Simulation summary

Q: What does r2SCAN give for SbSeS (P3m1)?
A: The magnetic moment is 0.00 μB/atom.

Task: estimate the r2SCAN+rVV10 result for K2TeO4 (I4/mmm).
Answer: density 4.36 g/cm^3, E_hull (compound itself excluded from the hull) -68 meV atom⁻¹ and atomization energy per atom 3.86 eV/atom

Task: estimate the PBE result for Ti₂HfVO₈ (Pm) (remark: doubtful: the gap is so narrow that the bands may be inverted).
Answer: electron band mass 1.52 m_e

Task: estimate the r2SCAN result for columbium carbide (Cmcm) (constrained to the NbB lattice).
Answer: theoretical band-gap energy 0.00 eV
When unstrained NbC (NaCl type, Fm-3m) is measured, the band gap is 0 eV (a metal, no gap).

Q: What does r2SCAN give for CsLuCdTe3 (Cmcm)?
A: The enthalpy of formation is -1.25 eV/atom.

Q: What does LDA (VWN) give for a sheet of MoSSe (P-3m1) (3 layers)?
A: The theoretical band-gap energy is 0.65 eV.
Experiment gives MoSSe (P3m1) an optical gap of 1.68 eV (film, 1 layer, photoluminescence).

Q: What does PBE give for Cu₂AgAl (Fm-3m) (constrained to the Cu₂NiAl lattice)?
A: The mean density of states in a window of roughly ±0.2 eV centred on EF is 0.244 states/eV per atom and the avg. Fermi velocity vF is 12.86 10⁵ m/s.

Task: estimate the r2SCAN result for Zr₂ReNi (Fm-3m).
Answer: density 10.29 g/cm^3, atomization energy per atom 6.23 eV/atom and electronic DOS g(EF) 0.527 per eV per atom

Task: estimate the r2SCAN result for Cs2PtAs2 (P21/c).
Answer: density 6.15 g/cm^3, E_hull (compound itself excluded from the hull) 141 meV atom⁻¹ and atomization energy per atom 3.07 eV/atom

Q: What does r2SCAN give for Pr₂MgAg₃Au₄ (R-3m) (remark: 4f moments left out)?
A: The magnetic moment is 0.00 μB/atom.

Task: estimate the anisotropic Eliashberg theory in r2SCAN result for trigonal iridium ditelluride.
Answer: superconducting transition temperature from anisotropic Eliashberg theory with the r2SCAN functional 5.3 K

Q: What does r2SCAN give for Li2Mn2GaTe5 (P1)?
A: The largest site-resolved magnetic moment is 4.25 μ_B, the net magnetization is 0.34 T, the magnitude of the spin polarization at the Fermi level is 100 % and the energy gain of the FM state over the most stable alternative spin configuration is 31 meV per magnetic atom.

Q: What does PBEsol give for caesium hexafluorogermanate (Fm-3m) (constrained to the Cs₂SiF₆ lattice)?
A: The static dielectric constant is 5.4.

Q: What does r2SCAN give for V₇O₅ (I4/mmm)?
A: The largest site-resolved magnetic moment is 2.08 μ_B and the magnitude of the spin polarization at the Fermi level is 0.0 %.

Q: What does r2SCAN+U give for LiMnVO5 (R32)?
A: The theoretical band-gap energy is 2.46 eV.

Q: What does r2SCAN give for LaB6 (Pm-3m) (-2.4% biaxial strain in the (001) plane)?
A: The basal-plane resistivity due to electron-phonon scattering at 300 K is 5.841 uOhm cm, the phonon-limited electrical resistivity ρc at 300 K is 5.838 uOhm cm, the e-ph coupling constant is 0.209 and the electron MFP at 300 K is 28.45 nm.
When unstrained LaB6 (Pm-3m) is measured, the electron–phonon coupling constant is 0.33 (by McMillan's formula, from superconducting transition temperature). When unstrained LaB6 (simple cubic, CsCl-type, Pm-3m) is measured, the resistivity is 15 μΩ cm (293 K).

Q: What does LAK give for KMnCrTe₂ (P4₂/mmc)?
A: The theoretical LAK band gap is 0.93 eV.

Task: estimate the r2SCAN result for Ca₆MgNiSn (Immm) (without spin polarization).
Answer: enthalpy of formation -0.22 eV/atom

Q: What does r2SCAN give for blue gold (AuIn₂)?
A: The e-ph coupling constant is 0.406 and the electron MFP at 300 K is 15.29 nm.

Task: estimate the r2SCAN+rVV10 result for Hg3SnF6 (P-1).
Answer: density 8.08 g/cm^3, E_hull (compound itself excluded from the hull) -15 meV atom⁻¹ and atomization energy per atom 3.06 eV/atom

Task: estimate the r2SCAN, of the electrons alone, at long wavelengths result for HfNCl (R-3m).
Answer: birefringence δ 0.335 and index of refraction (n) 2.203

Q: What does r2SCAN give for LaMnIn (Imma)?
A: The density is 6.82 g/cm^3, the atomization energy per atom is 3.55 eV/atom and the electronic DOS g(EF) is 0.67 per eV per atom.

Q: What does r2SCAN+rVV10 give for BaPtH₄ (Immm)?
A: The magnetic moment is 0.00 μB/atom.

Q: What does r2SCAN+U give for Fe₆OF₁₁ (Amm2)?
A: The enthalpy of formation is -2.45 eV/atom.

Q: What does PET-MAD, harmonic (on a structure that the potential relaxed and DFT didn't) give for lead chloroiodide (P4/nmm)?
A: The wavenumber of the lowest-lying q = 0 optical phonon computed with an ML potential (negative for an unstable mode) is -19 1/cm, the highest Γ-point phonon frequency without LO-TO splitting (machine-learning potential) is 209 1/cm, the lowest cell-doubling zone-boundary phonon frequency (MLIP, imaginary modes shown as negative) is -26 1/cm, the imaginary soft-mode frequency from an ML potential (most negative value, 0 if none) is -26 1/cm and the phonon ω_max (MLIP) is 226 1/cm.

Q: What does r2SCAN give for LaMgSnF (P4/nmm)?
A: The enthalpy of formation is -1.89 eV/atom.

Task: estimate the r2SCAN result for fluorite-type manganous fluoride.
Answer: largest site-resolved magnetic moment 4.37 μ_B, net magnetization 0.00 T and energy gain of the FM state over the most stable alternative spin configuration -13 meV per magnetic atom
Measurements on MnF2 (rutile, P42/mnm) find an ordered moment of 5 μB (for Mn).

Task: estimate the r2SCAN+rVV10 result for trigonal trimagnesium diarsenide.
Answer: enthalpy of formation -0.76 eV/atom
In the lab, Mg3As2 (phase not stated) shows a formation enthalpy of -88.8 kcal/mol (298 K).

Task: estimate the r2SCAN result for Na₃Co(BO₃)₂ (P-1).
Answer: density 3.29 g/cm^3, E_hull (compound itself excluded from the hull) 94 meV atom⁻¹ and atomization energy per atom 5.17 eV/atom

Task: estimate the G0W0 with spin-orbit coupling result for AuAlSe2 (R-3m).
Answer: theoretical band-gap energy 2.21 eV

Q: What does HSE06 give for NaZn₂ScO₄ (R-3m)?
A: The theoretical band-gap energy is 3.75 eV.

Q: What does r2SCAN give for Hg₄[B₃O₅(OH)]₂·H₂O (P1)?
A: The density is 4.87 g/cm^3 and the atomization energy per atom is 4.89 eV/atom.